Ca₅LaMg₆ (Immm)
functional: DFT (r2SCAN)
free-carrier plasma frequency: 3.21 eV
RMS Fermi velocity: 3.75 ×10⁵ m/s
ρ_0 × λ: 19.8 ×10⁻¹⁶ Ω m²
ω_p,min: 3.17 eV
maximum plasma frequency: 3.24 eV
resistivity–mean free path product along the best axis: 18.4 ×10⁻¹⁶ Ω m²

Rb3PaV2Te6 (C2/m)
functional: r2SCAN+rVV10 shifted to the HSE06 gap
calculated E_onset − E_g: 0.16 eV
optical absorption edge at 10 μm⁻¹ (direct transitions only): 2.33 eV
absorption coefficient at 589 nm from direct transitions: 1.1 per μm
maximum theoretical PV efficiency for a 0.5-micrometer-thick absorber (direct absorption only): 20.1 %

TlFeSe₂ (C2/m), for T = 300 K
functional: r2SCAN+rVV10
phonon frequency at which cumulative κ_lat reaches 50% of the total: 98 cm-1
phonon frequency at which cumulative κ_lat reaches 90% of the total: 262 cm-1

NaCaIrH₆ (F4̄3m), for T = 300 K
functional: DFT (r2SCAN)
size of cubic forces relative to harmonic forces in per cent for classical thermal motion: 19
tunnelling contribution as a percentage of thermal conductivity: 2

FeRuRh₁₀ (C2/m)
functional: PET-OMat-S (machine-learned potential)
remark: not the ground state
Hill shear modulus: 144.2 GPa
isotropic Young's modulus in the Voigt–Reuss–Hill (VRH) scheme: 351.3 GPa
highest Γ-point phonon frequency of the simulation cell: 240.9 cm-1
E_mix (ref. RuRh₅ and FeRh₅, both Cmmm): 0.928 meV/atom
Poisson's ratio (Hill): 0.218
longitudinal sound speed in the polycrystalline material: 5.797 km s⁻¹

Sn8CSi (I-4)
functional: DFT (PBEsol)
elastic stiffness constant C44: 38.24 GPa
Poisson's ratio (Hill): 0.269
longitudinal sound speed in the polycrystalline material: 4.027 km s⁻¹
transverse sound velocity v_t of the polycrystalline aggregate: 2.265 km s⁻¹
Debye characteristic temperature from elastic data: 245.7 K

SnTe (Pnma), (100)-plane biaxial strain: -3%
functional: r2SCAN+rVV10
wavenumber of the lowest-lying optical phonon at the Brillouin zone centre (negative if imaginary): 20.07 cm-1

(Al₀.₇₅Co₀.₂₅)₂O₃ (R3̄c), random solid solution
functional: DFT (r2SCAN)
V/N: 8.5 A^3/atom

RhGa₃ (P4₂/mnm)
functional: BEEF-vdW
enthalpy of formation: -0.38 eV atom⁻¹
lab value: formation enthalpy -179 kJ/mol (by direct synthesis calorimetry)

Al2SnO4 (Ama2), electrons
functional: HSE06+SOC
max. power factor/τ (T = 300 K): 13 ×10¹⁰ W/(m K² s)
max. power factor/τ (T = 600 K): 31 ×10¹⁰ W/(m K² s)
max. power factor/τ (T = 900 K): 44 ×10¹⁰ W/(m K² s)

B2 EuCd
functional: DFT (PBEsol)
plasma frequency per spin channel: 2.4 eV
per-spin electronic density of states D(E_F): 0.43 per eV per atom
electron–phonon coupling constant λ for each spin channel: 0.18
λ_tr (each spin): 0.21

BaAg₂S₂ (Pnma)
functional: r2SCAN shifted to the HSE06 gap
calculated E_onset − E_g: 0.08 eV
optical absorption edge at 10 μm⁻¹ (direct transitions only): 2.55 eV
absorption coefficient at 589 nm from direct transitions: 5.9 per μm
maximum theoretical PV efficiency for a 0.5-micrometer-thick absorber (direct absorption only): 29.4 %